NaS2Sc [R-3m], temperature: 300, bands: hse06, carriers: holes, doping: 19
functional: strained cells' stresses (r²SCAN)
longitudinal elastic constant cl (input to AMSET): 109 GPa

HgK2Te2 [I4/mmm]
functional: r²SCAN+rVV10
enthalpy of formation: -0.82 eV/atom

PbNiO3 [R3c]
functional: r²SCAN+rVV10
atomic volume: 11.5 A^3/atom

L12 Al3Sc [Pm-3m]
functional: DFT-LDA
D(E) averaged from about 0.2 eV below to about 0.2 eV above EF: 0.295 states/eV per atom
mean magnitude of the group velocity on the Fermi surface: 7.798 10⁵ m/s

Se4TaY [P2/c]
functional: PET-OMAD-S (machine-learned potential)
atomic volume: 24.2 A^3/atom

PS2SeSn [Pc]
functional: r²SCAN, static, by perturbation theory
powder average of the second-order non-linear coefficient d at zero frequency: 32.21 pm/V
largest zero-frequency second-harmonic coefficient d for co-polarized fields: 54.71 pm/V

K2S3 [Cmc21]
functional: r²SCAN+rVV10
ε(0): 6.6

NSc [Fm-3m], in the unit cell of TiN
functional: PW91
calculated band gap Eg: 0.00 eV
measured: unstrained NSc (Fm-3m): band gap 0.9 eV

CoS [F-43m]
functional: HSE
atomic volume: 19.3 A^3/atom
measured: CoS (P63/mmc): volume 12.66 Å³/atom (diffraction)

ordered Ge0.5Si0.5C [P-4m2], [001] axis strained uniaxially by -1%
functional: GFN1-xTB (tight binding)
direction-averaged hole mass mh (harmonic mean): 0.648 m0
strain-induced change in total energy: 0.823 meV/atom
uniaxial stress (+ tensile, − compressive): -2.232 GPa

Cl2F2Ti [C2/m]
functional: r²SCAN+rVV10
enthalpy of formation: -2.79 eV/atom

As2BeGe [R3m], boron substitutional on beryllium (B_Be), on 1 of 7 sublattice sites
functional: GGA-PBE
D(E) averaged from about 0.4 eV below to about 0.4 eV above EF: 0.118 states/eV per atom

Pt2Se6V [C2/m], 2D sheet, 1-layer-thick film
functional: PBE+D3(BJ)
remark: doubtful: the cell's symmetry or starting geometry may have kept it from a lower structure
energy of cleavage: 0.67 J m-2

CuIr2Sn [Fm-3m]
functional: GGA-PBE
density: 15.41 g/cm^3
signed distance to the hull of all other phases (positive above): 112 meV/atom
cohesion energy: 5.33 eV/atom
DOS at EF: 0.35 per eV per atom

O6RhSc3 [R-3]
functional: r²SCAN+rVV10
signed distance to the hull of all other phases (positive above): 11 meV/atom

A15 SiTa3
functional: GGA-PBEsol
D(E) averaged from about 0.2 eV below to about 0.2 eV above EF: 1.047 states/eV per atom
isotropic shear modulus μ (Hill approximation): 84.14 GPa
aggregate Young's modulus Y (VRH): 222.9 GPa
C11: 378.8 GPa
C12: 128.4 GPa
C44: 64.18 GPa

rocksalt CTa [Fm-3m]
functional: rev-vdW-DF2
atomic volume: 11.1 A^3/atom
measured: volume 11.04 Å³/atom (diffraction)

MoN [Pnma]
functional: r²SCAN
density: 9.08 g/cm^3
cohesion energy: 5.72 eV/atom
DOS at EF: 0.35 per eV per atom
measured: MoN (hexagonal): density 9.18 g/cm³ (theoretical density)

ThB2 [P6/mmm]
functional: PBEsol, fully quasi-harmonic
PBEsol orientation-averaged coefficient of linear thermal expansion α at 300 K in the full quasiharmonic approximation: 6.3 ppm/K

thortveitite-type Cr2O7P2
functional: r²SCAN
density: 3.57 g/cm^3
signed distance to the hull of all other phases (positive above): 92 meV/atom
cohesion energy: 5.30 eV/atom

Cs9Ni8O17 [P-1]
functional: r²SCAN
remark: the magnetic order is undecided
highest magnetic moment on any atom: 0.67 μB
magnetization: 0.12 T

YRu2P2 [I4/mmm], on the lattice of YRu2Ge2
functional: GGA-PBEsol
D(E) averaged from about 0.2 eV below to about 0.2 eV above EF: 0.402 states/eV per atom

F7Mn3 [P-1]
functional: r²SCAN+U
atomic volume: 12.6 A^3/atom

O4SeTc [C2/m]
functional: r²SCAN+rVV10
highest magnetic moment on any atom: 1.26 μB
magnetization: 0.00 T

cubic AsB [F-43m], [111] axis strained uniaxially by +3%
functional: PBE+D3(BJ)
calculated smallest valence-to-conduction band gap at the same k-point: 2.714 eV
measured: unstrained AsB (F-43m): smallest direct gap 4.12 eV (298 K, ellipsometry)

NaO4TiY [Pnma]
functional: r²SCAN, of the electrons alone, at long wavelengths
refractive index n: 2.107
optical birefringence: 0.179

TiGe2TeF6 [Amm2], no spin
functional: r²SCAN+D4
atomic volume: 17.9 A^3/atom

Cd3Pt [P4/mmm]
functional: r²SCAN
density: 11.94 g/cm^3
signed distance to the hull of all other phases (positive above): 76 meV/atom
cohesion energy: 2.45 eV/atom
DOS at EF: 0.29 per eV per atom

AlCdGaTe4 [I-4]
functional: r²SCAN+rVV10
atomic volume: 31.9 A^3/atom

Cs3NiSiO5 [P1]
functional: r²SCAN+U
density: 4.32 g/cm^3

HgAs2O6 [P-31m]
functional: HSE
enthalpy of formation: -1.05 eV/atom

Li4NNa5S3 [P-43m]
functional: r²SCAN
density: 1.89 g/cm^3
signed distance to the hull of all other phases (positive above): 140 meV/atom
cohesion energy: 2.86 eV/atom